Simulation summary

ZnRbKSe2 (Ima2, #46) by N12 -> electron effective mass 0.24 m_0
Zn4NiSc (C2/m, #12) by r2SCAN -> density of electronic states at εF 0.42 per eV per atom
La4SnSeS2 (P2/m) by r2SCAN+rVV10 -> density of electronic states at εF 0.40 per eV per atom
HfPo (P63/mmc, #194) by rev-vdW-DF2 -> mean atomic volume 26.2 Å3/atom; vs observed: volume = 23.95 Å³/atom (diffraction)
CrLaF6 (Fm-3m, #225) by PBEsol+U -> largest local magnetic moment (spin contribution) 2.884 μB
VK3O3S (P21/m, #11), K-site Sm, on the 2e position, fractional coordinates 0.72, 0.25, 0.22 by HSE06 (remark: 4f levels left out) -> (2+/+) double donor level above the valence band 2.73 eV, (2+/+) double donor level below the conduction band 1.61 eV, (+/0) donor level above the valence band 2.76 eV, (+/0) donor level below the conduction band 1.57 eV
TiV8 (I4/mmm) by r2SCAN -> mean Bader basin volume V_Bader of Ti 11.4 Å3, mean Bader basin volume V_Bader of V 14.2 Å3
Fe6MoTi2 (P63/mmc, #194), double counting: fixed, bands: pbesol, kelvin: 600 by PBEsol+DMFT at 600 K with a fixed double counting -> smaller of the magnetic-ion shares of the valence and conduction band edge states in DMFT, taken as 0 when no gap exists or a wide band sets it 0.00 %